DFT results

Task: estimate the HSE06 result for InNbTi₂ (P4/mmm).
Answer: density of states N(E) averaged over approximately E_F ± 0.2 eV 0.674 states/eV per atom and mean Fermi speed 4.290 10⁵ m/s

Q: What does r²SCAN+rVV10 give for ReFr₂I₆ (Fm3̄m)?
A: The net magnetic moment μ is 0.0 Bohr magnetons per atom.

Q: What does r²SCAN give for RhPd3 (I4/mmm)?
A: The magnetic moment at the Rh site is 1.31 Bohr magnetons.

Task: estimate the r²SCAN result for Sr2MgZn4Ge3 (P-4m2).
Answer: unscreened intraband plasma energy 3.52 eV, smallest principal Drude plasma energy ħω_p 1.53 eV, position of the lowest plasmon resonance 12.86 eV, solar absorptance of an opaque sample 48 %, daylight transmittance of a 10 nm film 21 % and hyperbolic bandwidth 0.52 eV

Q: What does HSE06 give for ordered MgS₀.₂Se₀.₂Te₀.₆ (R3m) (under uniaxial strain of -1.2% in the [11̄00] direction)?
A: The cell length c is 54.02 Å, the ρ is 3.453 g cm⁻³, the average nearest-neighbour interatomic distance is 2.617 Å, the min. S–1NN distance is 2.441 Å, the d_max from S to its first coordination shell is 2.598 Å and the mean transverse normal strain is 0.389 %.

Q: What does r²SCAN+rVV10 with HSE06 band edges give for interstitial H in 3R-WSe2 (R3m)?
A: The zero-phonon energy for hole capture at a centre of charge 0 is 1.12 eV, the lattice relaxation energy for hole capture by the 0 charge state is 0.09 eV, the average phonon energy ⟨ħω⟩ for hole trapping at a defect of charge 0 is 27 meV, the lower limit of the Huang-Rhys parameter for hole capture at q = 0 is 3.4, the classical barrier ΔE_b for non-radiative hole capture in the 0 charge state is 2.85 eV and the E_em (radiative h⁺ capture, initial charge 0) is 1.02 eV.

Q: What does r²SCAN give for Al₃PdSr₂ (R3̄m)?
A: The real part of the dielectric function at 633 nm is -9.6 and the ε_2 at 633 nm is 14.

Q: What does r²SCAN+rVV10 shifted to the HSE06 gap give for Cs3CdCl5 (I4/mcm)?
A: The refractive index n (λ → ∞) is 1.66, the electronic part of the relative permittivity (ε_el) is 2.76, the n at 589 nm is 1.68, the birefringence in the long-wavelength limit is 0.002, the optical birefringence at 589 nm is 0.002 and the ν_d is 44.

Task: estimate the HSE06 result for ZrPaCrO₆ (P3̄1c).
Answer: theoretical energy band gap 3.5 eV

Task: estimate the r²SCAN result for Ca2MgPd3As4 (P-4m2).
Answer: resistivity × MFP, worst axis 32.7 ×10⁻¹⁶ Ω m²

Task: estimate the TASK result for Hg3Ga3Te2SeI3 (P31m).
Answer: harmonic mean of the directional hole effective masses 0.444 m0

Q: What does PBE0 give for a vacancy–N defect pair (V_O–N_O) in cubic Y₂O₃ (remark: N_O–v_O(+5) may not be converged)?
A: The association energy for (N_O–V_O)[+5] formed from N_O[+3] + V_O[+2] (energy released on pairing) is -1.27 eV.

Task: estimate the PBE+D3 result for Cu₂CeSi₂ (I4/mmm).
Answer: incompressibility 128 GPa
Measurements on it find a bulk modulus of 125 GPa.

Task: estimate the r²SCAN result for SnNi₆Mn (P6̄m2).
Answer: unscreened intraband plasma energy 4.30 eV, smallest principal Drude plasma energy ħω_p 3.98 eV, position of the lowest plasmon resonance 13.75 eV, −ε_1/ε_2 at 633 nm 0.47, solar absorptance of an opaque sample 35 % and daylight transmittance of a 10 nm film 24 %

Task: estimate the r²SCAN+U result for Mg14CoVO16 (Pmmm).
Answer: vibrational free energy F_vib at T = 50 K 72 meV per atom, vibrational free energy F_vib at T = 100 K 72 meV per atom, vibrational free energy F_vib at T = 200 K 68 meV per atom, vibrational free energy F_vib at T = 298 K 56 meV per atom, vibrational free energy F_vib at T = 600 K -13 meV per atom and vibrational free energy F_vib at T = 1000 K -160 meV per atom

Task: estimate the r²SCAN result for WInO₄ (P2/c) (remark: the magnetic order is undecided).
Answer: highest magnetic moment on any atom 0.31 Bohr magnetons, saturation magnetization 0.00 T, abs(P(E_F)) 0.00 % and magnetic energy difference ΔE = E_other − E_FM (lowest-energy other order) -3 meV per magnetic atom

Q: What does r²SCAN+SOC give for MnPd9Sn2 (P4/mmm)?
A: The magnetic hardness parameter κ is 1.34, the BH_max limit is 19 kJ/m³ and the spin part of the magnetisation is 0.31 T.

Q: What does Stillinger-Weber (force field) give for ordered Hg₀.₂₅Zn₀.₇₅S₀.₇₅Te₀.₂₅ (R3m) (+1.6% [11̄00] uniaxial strain, lateral dimensions fixed) (remark: without LO-TO splitting)?
A: The highest Γ-point phonon frequency is 444 cm^-1.

Q: What does r²SCAN+rVV10 give for C2/m In2Si2O7(010) on Fm-3m PbS(111)?
A: The work of interfacial separation is 1.09 J m-2, the shortest interatomic distance across the interface is 2.31 Å and the interfacial dipole is 0.66 eV.

Task: estimate the r²SCAN+SOC result for fluorite-type SrF₂.
Answer: E_g (r2SCAN+SOC) 7.60 eV

Q: What does HSE06 give for O vacancy in Bi2S6O21 (P-1) (site 2i at 0.23 0.7 0.03) (remark: further charges may be stable)?
A: The transition level (0/+2) below E_c is 4.78 eV, the acceptor level (−1/0) above E_v is 4.02 eV, the acceptor level (−1/0) below E_c is 1.99 eV, the double acceptor level (−2/−1) above E_v is 5.04 eV and the double acceptor level (−2/−1) below E_c is 0.97 eV.

Q: What does r²SCAN+rVV10 give for RbAuZrTe3 (P21/m)?
A: The rubidium 4p occupation number per atom is 6.0, the normalized first moment of the occupied Rb 4p projected density of states about the VBM is -11.92 eV, the gold 5d occupation number per atom is 9.7, the normalized first moment of the occupied Au 5d projected density of states about the VBM is -4.67 eV, the zirconium 4d occupation number per atom is 2.8 and the normalized first moment of the occupied Zr 4d projected density of states about the VBM is -3.01 eV.

Q: What does r²SCAN give for Sr2GeO4 (Pna21)?
A: The K/μ is 1.89, the P-wave velocity V_P is 5.39 km s⁻¹, the transverse elastic wave velocity v_t is 3.00 km s⁻¹, the average sound velocity is 3.34 km s⁻¹, the θ_Debye is 404 K and the κ_min is 1.0 W/m·K.

Task: estimate the HSE06 result for Na2ZnF4 (Pbam).
Answer: HSE06 maximum zone-center phonon frequency without the non-analytical term correction 439 cm^-1, maximum IR mode intensity calculated with HSE06 427 km/mol per formula unit, total IR intensity per unit volume (HSE06) 13.95 km/mol per Å³, HSE06 intensity of the strongest IR band as a share of the total IR intensity 36 % and HSE06 frequency of the most intense IR mode 234 cm^-1

Task: estimate the r²SCAN result for α-PbTeO₃.
Answer: V/N 18 Å³/atom
When PbTeO3 (C2/c) is measured, the volume is 17.79 Å³/atom (diffraction).

Task: estimate the r²SCAN+rVV10 shifted to the HSE06 gap result for C10H21ClN2O (P21).
Answer: refractive index n (λ → ∞) 1.66, electronic part of the relative permittivity (ε_el) 2.77, n at 589 nm 1.70, birefringence in the long-wavelength limit 0.024, optical birefringence at 589 nm 0.042 and ν_d 25

Q: What does PBEsol give for a neutral vacancy on the Sc sublattice (site 1 of 3) in GaSc₅N₆ (C2/m) (36-site supercell) (remark: doubtful)?
A: The total magnetic moment per cell is 0.095 Bohr magnetons and the max. atomic spin moment m_s is 0.017 Bohr magnetons.

Task: estimate the PBEsol result for Al₄Ga₂InP₇ (Imm2).
Answer: V/N 21 Å³/atom

Task: estimate the r²SCAN+SOC result for CrHfAs₂ (P3̄m1).
Answer: Cr orbital magnetic moment (spin quantization axis along c) -0.020 Bohr magnetons

Task: estimate the r²SCAN+rVV10 result for Ga₃AsTeSe₂ (Cm) (300 K).
Answer: lattice component of thermal conductivity (κ_l) 7.1 W/m·K, phonon thermal conductivity of the isotopically pure crystal 7.3 W/m·K, lattice contribution to the thermal conductivity with 100 nm grains 4.3 W/m·K, lattice heat diffusivity 4.6 mm²/s, constant-volume heat capacity 1.54 MJ/(m³ K) and heat-capacity-weighted phonon–phonon linewidth in per cent of frequency 0.86

Q: What does AM05 give for Zn₃Cd₃S₂Te₄ (Cm) (remark: doubtful: it includes the strain energy of another functional's geometry)?
A: The E_f is -0.4 eV per atom.

Task: estimate the HSE06 result for Cs₂H₂Te (C2/c) (-1% (010) biaxial strain).
Answer: theoretical smallest direct gap 3.674 eV, energy relative to the unstrained structure 0.408 meV per atom and average in-plane stress (tensile positive) -0.183 GPa